DFT results

Sr2Ni2Ir [Immm] by DFT (r2SCAN) => plasma frequency 3.58 eV, rms Fermi velocity 4.24 ×10⁵ m/s, resistivity times mean free path 18.6 ×10⁻¹⁶ Ω m², lowest plasma frequency 1.18 eV, highest plasma frequency 5.35 eV, resistivity times mean free path along best axis 8.52 ×10⁻¹⁶ Ω m²
Ni2CoCuSn4 [P-3m1], constrained to the Ni2AuCuSn4 lattice by hybrid DFT (HSE06) => computed band gap 0.00 eV
ordered Cd0.5Zn0.5SiP2 [I-4] by DFT (r2SCAN) => distance to the next valence band 0.04 eV
Ba2PdAu3Ga4 [P-4m2] by DFT (r2SCAN) (remark: metallic, and in good metals electrons carry most of the heat) => bulk over shear modulus 3.58, longitudinal sound speed 3.21 km/s, transverse sound speed 1.45 km/s, mean sound speed 1.63 km/s, Debye temperature 172 K, minimum lattice thermal conductivity 0.43 W/(m K)
In3GaAs4 [P-4m2] by BEEF-vdW => lowest optical phonon at the zone centre (negative if imaginary) 43.37 cm⁻¹
LaCuGa3 [I-4m2] by DFT (r2SCAN) => nearest neighbours (Ga–Ga) 2.52 Å, nearest neighbours (Cu–Ga) 2.53 Å, nearest neighbours (La–Ga) 3.26 Å
Ta2NbAsSb2 [Amm2] by DFT-PBEsol => lowest optical phonon at the zone centre (negative if imaginary) 97.64 cm⁻¹
CaAl2S4 (301) surface [Pnma] by DFT (r2SCAN) => surface ionization energy 6.14 eV
Rb3TlRu2O8 [P-3m1] by DFT (r2SCAN) => largest spin moment within a sphere 0.79 μB
BaMg11Zn [C2/m] by DFT (r2SCAN) => elastic constant (C44) 37.7 GPa, elastic constant (C55) 20.5 GPa, elastic constant (C66) 19.8 GPa, elastic constant (C15) -0.1 GPa, elastic constant (C25) -4.8 GPa, elastic constant (C35) 1.7 GPa
rutile MoO2 [P42/mnm] by r²SCAN+U (remark: without LO-TO splitting) => top optical phonon 576 cm-1; vs lab value: MoO2 (monoclinic, P21/c): highest zone-centre phonon = 740 cm⁻¹ (film, Raman spectroscopy)
La7Ru2Ga2 [Imm2] by DFT (r2SCAN) => mean Bader basin volume (La) 26.5 Å³, mean Bader basin volume (Ru) 31.7 Å³, mean Bader basin volume (Ga) 34.5 Å³
C30H30Gd2N2O16 [P-1] by r²SCAN+rVV10 => mean Bader basin volume (N) 11.3 Å³, mean Bader basin volume (H) 5.7 Å³, mean Bader basin volume (Gd) 13.9 Å³, mean Bader basin volume (C) 9.3 Å³, mean Bader basin volume (O) 16.2 Å³
C10H12CoN6O6 [C2/c] by r²SCAN+rVV10 => energy above hull 140 meV/atom, cohesive energy 4.92 eV/atom, density 1.91 g/cm³
CrRh2Cu [P4/mmm] by DFT (r2SCAN) => field gradient Vzz (Cr) -1.62 ×10²¹ V/m², field gradient's asymmetry (Cr) 0.00, quadrupole coupling size (Cr) 5.89 MHz, highest NQR line (Cr) 2.95 MHz, field gradient Vzz (Rh) 3.65 ×10²¹ V/m², field gradient's asymmetry (Rh) 0.00
Au2InSb [Amm2] by hybrid DFT (HSE06) => computed band gap with spin-orbit coupling 0.00 eV
KAg3Te2 (110) surface [C2/m], 8.6-Å-thick slab by PBEsol+D3(BJ) => surface electron affinity 3.05 eV
TaMo2CrN2 [P4mm], Pb incorporated on the Ta sublattice (Pb_Ta), 1 out of 4 by PET-OMat-S (machine-learned potential) => substitution energy 6.03 eV
Y10Ga3Sb3 [P-62m] by DFT (r2SCAN) => resistivity times mean free path along worst axis 70.5 ×10⁻¹⁶ Ω m², spin polarisation of current 23 %
Ag(111)/Si2N2O(010) interface by r²SCAN+rVV10 with HSE06 band edges => electron barrier 4.29 eV
Ba8As5S [I-4] by r²SCAN+rVV10 => nearest neighbours (Ba–S) 3.24 Å, nearest neighbours (Ba–As) 3.27 Å
Hf2SnC MAX phase by DFT (r2SCAN) => superconducting gap 0.063 meV, London penetration depth 44 nm, coherence length 1600 nm, Sommerfeld coefficient with phonon enhancement 5.2 mJ/(K² mol of formula units), states of both spins at Fermi level 0.39 per eV per atom, plasma energy 5.3 eV
a-Si0.8Ti0.2O2–4H-SiC interface by r²SCAN with hybrid band edges (remark: a learned potential made the glass; this method failed a lab check: barrier for electrons) => electron barrier 1.636 eV
CrNi2Pt9 [P4/mmm] by DFT (r2SCAN) => sizes of spin moments (with spin-orbit coupling, Cr) 3.14 μB, sizes of spin moments (with spin-orbit coupling, Ni) 1.02 μB